The ionization potential of H is 13.60 eV. He has an ionization potential of 24.59 eV.